MnCrV4O12 [P1]
functional: r2SCAN+U
∂E_g/∂p: -9.3 meV/GPa
calculated hydrostatic deformation potential of the gap (dE_g/dlnV): 0.64 eV
calculated direct band gap deformation potential ∂E_g,dir/∂ln V: 0.85 eV
log-log slope of magnetic moment versus volume: 0.05
bulk modulus: 68.2 GPa

Ca3Ge(SO4)2(OH)6·3H2O [P63/mmc]
functional: DFT-r2SCAN
∂E_g/∂p: 74.4 meV/GPa
calculated hydrostatic deformation potential of the gap (dE_g/dlnV): -4.12 eV
calculated direct band gap deformation potential ∂E_g,dir/∂ln V: -4.12 eV
bulk modulus: 55.3 GPa

Au1 I4 O12 Rb1 [C2, monoclinic]
functional: DFT-r2SCAN
∂E_g/∂p: 7.8 meV/GPa
calculated hydrostatic deformation potential of the gap (dE_g/dlnV): -0.16 eV
calculated direct band gap deformation potential ∂E_g,dir/∂ln V: -0.51 eV
bulk modulus: 20.2 GPa

ordered Cd0.5Zn0.5S [Pmn2_1, orthorhombic]
functional: DFT-r2SCAN
∂E_g/∂p: 43.4 meV/GPa
calculated hydrostatic deformation potential of the gap (dE_g/dlnV): -2.93 eV
calculated direct band gap deformation potential ∂E_g,dir/∂ln V: -2.93 eV
bulk modulus: 67.6 GPa
expt.: Cd0.5Zn0.5S (alloy): pressure slope of the gap 53 meV/GPa

Ga2 S2 Se1 [Imm2, orthorhombic]
functional: DFT-r2SCAN
∂E_g/∂p: 46.4 meV/GPa
calculated hydrostatic deformation potential of the gap (dE_g/dlnV): -1.63 eV
calculated direct band gap deformation potential ∂E_g,dir/∂ln V: -1.64 eV
bulk modulus: 35.1 GPa

CuScSnS4 [Imma]
functional: DFT-r2SCAN
∂E_g/∂p: 15.1 meV/GPa
calculated hydrostatic deformation potential of the gap (dE_g/dlnV): -1.21 eV
calculated direct band gap deformation potential ∂E_g,dir/∂ln V: -1.21 eV
bulk modulus: 79.6 GPa

In4 Mg1 Mn1 S8 [R3m, rhombohedral]
functional: DFT-r2SCAN
∂E_g/∂p: 38.2 meV/GPa
calculated hydrostatic deformation potential of the gap (dE_g/dlnV): -2.78 eV
calculated direct band gap deformation potential ∂E_g,dir/∂ln V: -2.78 eV
log-log slope of magnetic moment versus volume: 0.06
bulk modulus: 73.0 GPa

B4 Cu1 O10 Tm2 [P2_1/c, monoclinic]
functional: DFT-r2SCAN
remark: 4f levels left out; 4f moments left out
∂E_g/∂p: -7.4 meV/GPa
calculated hydrostatic deformation potential of the gap (dE_g/dlnV): 1.54 eV
calculated direct band gap deformation potential ∂E_g,dir/∂ln V: 1.37 eV
log-log slope of magnetic moment versus volume: 0.10
bulk modulus: 208 GPa

ZrCl3 [C2/m]
functional: r2SCAN+rVV10
∂E_g/∂p: -89.4 meV/GPa
calculated hydrostatic deformation potential of the gap (dE_g/dlnV): 1.55 eV
calculated direct band gap deformation potential ∂E_g,dir/∂ln V: 1.40 eV
bulk modulus: 17.3 GPa

Al1 Ga2 O6 Sc1 [C2/c, monoclinic]
functional: DFT-r2SCAN
∂E_g/∂p: 32.8 meV/GPa
calculated hydrostatic deformation potential of the gap (dE_g/dlnV): -5.95 eV
calculated direct band gap deformation potential ∂E_g,dir/∂ln V: -6.03 eV
bulk modulus: 181 GPa

F6 Fe1 Sn1 [C2/m, monoclinic]
functional: r2SCAN+U
∂E_g/∂p: -11.1 meV/GPa
calculated hydrostatic deformation potential of the gap (dE_g/dlnV): 0.43 eV
calculated direct band gap deformation potential ∂E_g,dir/∂ln V: 0.58 eV
log-log slope of magnetic moment versus volume: -0.01
bulk modulus: 38.9 GPa

FeSb2O4 [P42/mbc]
functional: r2SCAN+U
∂E_g/∂p: -94.6 meV/GPa
calculated hydrostatic deformation potential of the gap (dE_g/dlnV): 5.11 eV
calculated direct band gap deformation potential ∂E_g,dir/∂ln V: 5.11 eV
log-log slope of magnetic moment versus volume: 0.05
bulk modulus: 54.1 GPa
expt.: bulk modulus 49 GPa (298 K, high-pressure X-ray powder diffraction)

Cu1 H6 O6 Sr2 [P2_1/c, monoclinic]
functional: DFT-r2SCAN
∂E_g/∂p: -0.2 meV/GPa
calculated hydrostatic deformation potential of the gap (dE_g/dlnV): 0.01 eV
calculated direct band gap deformation potential ∂E_g,dir/∂ln V: 0.06 eV
log-log slope of magnetic moment versus volume: 0.07
bulk modulus: 62.8 GPa

InAlSnF6 [Cm]
functional: r2SCAN+rVV10
∂E_g/∂p: -173 meV/GPa
calculated hydrostatic deformation potential of the gap (dE_g/dlnV): 3.78 eV
calculated direct band gap deformation potential ∂E_g,dir/∂ln V: 4.33 eV
bulk modulus: 21.9 GPa

CaLaAuTe3 [P21/m]
functional: r2SCAN+rVV10
∂E_g/∂p: -43.3 meV/GPa
calculated hydrostatic deformation potential of the gap (dE_g/dlnV): 1.66 eV
calculated direct band gap deformation potential ∂E_g,dir/∂ln V: 1.45 eV
bulk modulus: 38.5 GPa

Cs1 Na3 O4 Ti1 [P-1, triclinic]
functional: DFT-r2SCAN
∂E_g/∂p: 92.0 meV/GPa
calculated hydrostatic deformation potential of the gap (dE_g/dlnV): -4.28 eV
calculated direct band gap deformation potential ∂E_g,dir/∂ln V: -4.32 eV
bulk modulus: 46.5 GPa

C22H26CdN8O6 [P-1, triclinic]
functional: r2SCAN+rVV10
∂E_g/∂p: -132 meV/GPa
calculated hydrostatic deformation potential of the gap (dE_g/dlnV): 2.33 eV
calculated direct band gap deformation potential ∂E_g,dir/∂ln V: 2.41 eV
bulk modulus: 17.6 GPa

CsCl-type KI
functional: r2SCAN+rVV10
∂E_g/∂p: 188 meV/GPa
calculated hydrostatic deformation potential of the gap (dE_g/dlnV): -3.11 eV
calculated direct band gap deformation potential ∂E_g,dir/∂ln V: 1.06 eV
bulk modulus: 16.5 GPa
expt.: bulk modulus 10.1 GPa (CsCl structure, high-pressure phase, equation-of-state fit extrapolated to zero pressure, high-pressure X-ray diffraction); KI (NaCl structure, Fm-3m): pressure slope of the gap 171 meV/GPa (from exciton energy shift)

La3 O6 V1 [Cmc2_1, orthorhombic]
functional: r2SCAN+U
∂E_g/∂p: -9.2 meV/GPa
calculated hydrostatic deformation potential of the gap (dE_g/dlnV): 1.09 eV
calculated direct band gap deformation potential ∂E_g,dir/∂ln V: 1.09 eV
log-log slope of magnetic moment versus volume: 0.06
bulk modulus: 119 GPa

H1 O3 P1 Sn1 [Cc, monoclinic]
functional: r2SCAN+rVV10
∂E_g/∂p: -131 meV/GPa
calculated hydrostatic deformation potential of the gap (dE_g/dlnV): 2.30 eV
calculated direct band gap deformation potential ∂E_g,dir/∂ln V: 2.37 eV
bulk modulus: 17.6 GPa

Ba2 O6 Ru1 Y1 [Fm-3m, cubic]
functional: DFT-r2SCAN
∂E_g/∂p: -9.2 meV/GPa
calculated hydrostatic deformation potential of the gap (dE_g/dlnV): 1.38 eV
calculated direct band gap deformation potential ∂E_g,dir/∂ln V: 1.16 eV
log-log slope of magnetic moment versus volume: 0.15
bulk modulus: 149 GPa

Pt2ZrO6 [P-31m]
functional: DFT-r2SCAN
∂E_g/∂p: 8.9 meV/GPa
calculated hydrostatic deformation potential of the gap (dE_g/dlnV): -1.87 eV
calculated direct band gap deformation potential ∂E_g,dir/∂ln V: -1.80 eV
bulk modulus: 211 GPa

Co2 K6 O7 [P2_1/c, monoclinic]
functional: r2SCAN+U
∂E_g/∂p: -15.1 meV/GPa
calculated hydrostatic deformation potential of the gap (dE_g/dlnV): 0.58 eV
calculated direct band gap deformation potential ∂E_g,dir/∂ln V: 0.64 eV
log-log slope of magnetic moment versus volume: 0.05
bulk modulus: 38.5 GPa

YScNi2Sb2 [Pm]
functional: DFT-r2SCAN
∂E_g/∂p: 4.1 meV/GPa
calculated hydrostatic deformation potential of the gap (dE_g/dlnV): -0.43 eV
calculated direct band gap deformation potential ∂E_g,dir/∂ln V: -0.41 eV
bulk modulus: 104 GPa

S6 Si2 Sn1 [C2/c, monoclinic]
functional: DFT-r2SCAN
∂E_g/∂p: 14.5 meV/GPa
calculated hydrostatic deformation potential of the gap (dE_g/dlnV): -0.37 eV
bulk modulus: 25.4 GPa

Ce1 K3 Se6 Y2 [C2/m, monoclinic]
functional: r2SCAN+rVV10
∂E_g/∂p: -99.8 meV/GPa
calculated hydrostatic deformation potential of the gap (dE_g/dlnV): 3.99 eV
calculated direct band gap deformation potential ∂E_g,dir/∂ln V: 3.97 eV
log-log slope of magnetic moment versus volume: 0.09
bulk modulus: 40.0 GPa

RbInF4·2H2O [C2/c, monoclinic]
functional: DFT-r2SCAN
∂E_g/∂p: 48.2 meV/GPa
calculated hydrostatic deformation potential of the gap (dE_g/dlnV): -1.06 eV
calculated direct band gap deformation potential ∂E_g,dir/∂ln V: -1.52 eV
bulk modulus: 21.9 GPa

cubic Rb2Te
functional: r2SCAN+rVV10
∂E_g/∂p: 120 meV/GPa
calculated hydrostatic deformation potential of the gap (dE_g/dlnV): -1.62 eV
calculated direct band gap deformation potential ∂E_g,dir/∂ln V: -2.61 eV
bulk modulus: 13.5 GPa

Sr5Ga2F16 [Ccce]
functional: DFT-r2SCAN
∂E_g/∂p: 71.1 meV/GPa
calculated hydrostatic deformation potential of the gap (dE_g/dlnV): -4.44 eV
calculated direct band gap deformation potential ∂E_g,dir/∂ln V: -4.44 eV
bulk modulus: 62.4 GPa

H3 O3 Sc1 [R-3, rhombohedral]
functional: DFT-r2SCAN
∂E_g/∂p: 28.2 meV/GPa
calculated hydrostatic deformation potential of the gap (dE_g/dlnV): -2.18 eV
calculated direct band gap deformation potential ∂E_g,dir/∂ln V: -1.01 eV
bulk modulus: 77.2 GPa

B1 Li1 O2 [I-42d, tetragonal]
functional: DFT-r2SCAN
∂E_g/∂p: 8.5 meV/GPa
calculated hydrostatic deformation potential of the gap (dE_g/dlnV): -1.46 eV
calculated direct band gap deformation potential ∂E_g,dir/∂ln V: 0.14 eV
bulk modulus: 172 GPa

Ca3 F3 Se1 [R-3, rhombohedral]
functional: DFT-r2SCAN
∂E_g/∂p: 23.7 meV/GPa
calculated hydrostatic deformation potential of the gap (dE_g/dlnV): -1.36 eV
calculated direct band gap deformation potential ∂E_g,dir/∂ln V: -1.37 eV
bulk modulus: 57.5 GPa